How well do first-principles methods describe nevskite (BiSe)?

Lattice thermal conductivity at 300 K: calculated: r2SCAN+rVV10 1.5 W/(m K) | expt.: 0.6 W/(m K) (thermal conductivity, 300 K, less the electrons' part)
Highest zone-center phonon (calculated without LO-TO splitting): calculated: r2SCAN+rVV10 175 cm⁻¹ | expt.: 156 cm⁻¹ (single crystal, Raman at room temperature)
Lattice constant a: calculated: rev-vdW-DF2 4.245 Å; r2SCAN+D3(BJ) 4.213 Å; PBE+D3(BJ) 4.219 Å; r2SCAN+rVV10 4.22 Å | expt.: 5.99 Å (298 K); 4.15 Å (X-ray diffraction)
Formation energy: calculated: PBE+D3(BJ) -0.332 eV/atom; vdW-DF-C09 -0.354 eV/atom; r2SCAN+D3(BJ) -0.363 eV/atom; vdW-DF3-opt2 -0.321 eV/atom; r²SCAN -0.353 eV/atom; r2SCAN+rVV10 -0.36 eV/atom; GGA-PBE -0.321 eV/atom; LDA -0.273 eV/atom; PET-OMat-S+D3(BJ) (machine-learned potential) -0.322 eV/atom; rev-vdW-DF2 -0.317 eV/atom; r2SCAN+D4 -0.361 eV/atom | expt.: -46.1 kJ/mol, or -0.2389 eV/atom (formation enthalpy, 298.15 K); -48.1 kJ/mol, or -0.249 eV/atom (formation enthalpy, 298.15 K, direct synthesis calorimetry); -44 kJ/mol, or -0.228 eV/atom (formation enthalpy, 298.15 K, solution calorimetry)
Heat capacity at 300 K: calculated: r2SCAN+rVV10 49.8 J/(K mol BiSe) | expt.: 55.5 J/(mol K) (heat capacity, 298.15 K); 55.5 J/(mol K) (heat capacity, 298.15 K)
Lattice constant c: calculated: r2SCAN+rVV10 23.39 Å; r2SCAN+D3(BJ) 23.39 Å; rev-vdW-DF2 22.98 Å; PBE+D3(BJ) 22.64 Å | expt.: 23.028 Å (powder X-ray diffraction); 22.84 Å (X-ray diffraction); 22.8 Å (nevskite); 22.942 Å (nevskite)